DFT results

WRh3 (space group P63/mmc)
functional: DFT-PBEsol
average volume per atom: 14 Å^3/atom
experimental value: volume 14.00 Å³/atom (diffraction)

VF4 (space group C2/c)
functional: r2SCAN+U+rVV10
average volume per atom: 12 Å^3/atom
experimental value: VF4 (P21/c): volume 12.83 Å³/atom (diffraction)

InSnSiN3 (space group Cc)
functional: r2SCAN+rVV10
average volume per atom: 13 Å^3/atom

Nb2Ni2In (space group P42/mnm)
functional: DFT (r2SCAN)
average volume per atom: 15 Å^3/atom

Mg3ZnIn (space group C2/m)
functional: DFT (r2SCAN)
average volume per atom: 21 Å^3/atom

C5H4N2O3S2 (space group P-1), P = 2 GPa
functional: r2SCAN+rVV10
average volume per atom: 10 Å^3/atom
experimental value: C5H4N2O3S2 (P-1) at ambient pressure: volume 11.38 Å³/atom (293 K, diffraction)

chalcopyrite BeSiAs2 (space group I-42d)
functional: DFT (r2SCAN)
average volume per atom: 19 Å^3/atom

ordered In0.8Al0.2P0.6Sb0.4 (space group Imm2), P = 6 GPa
functional: hybrid DFT (HSE06)
average volume per atom: 26 Å^3/atom

Ba3PtO4 (space group I4/mmm)
functional: DFT-PBEsol
average volume per atom: 18 Å^3/atom

C4H10F4GeS2 (space group P21/c)
functional: r2SCAN+rVV10+SOC
average volume per atom: 10 Å^3/atom
experimental value: volume 10.28 Å³/atom (120 K, diffraction)

GaPO4 (space group I-4)
functional: DFT-PBEsol
average volume per atom: 15 Å^3/atom
experimental value: GaPO4 (P3121): volume 12.60 Å³/atom (173 K, diffraction)

ordered Hg0.75Zn0.25S (space group I-42m)
functional: DFT (r2SCAN)
average volume per atom: 24 Å^3/atom

TiGaAl (space group I41/amd)
functional: DFT (r2SCAN)
average volume per atom: 15 Å^3/atom

Tl3Ce2PuS6 (space group C2/m)
functional: r2SCAN+rVV10
average volume per atom: 28 Å^3/atom

Te2O3F2 (space group P-1)
functional: r2SCAN+D4
average volume per atom: 14 Å^3/atom

Ca2ZnWO6 (space group I4/m)
functional: MACE-MPA-0 (machine-learned potential)
average volume per atom: 12 Å^3/atom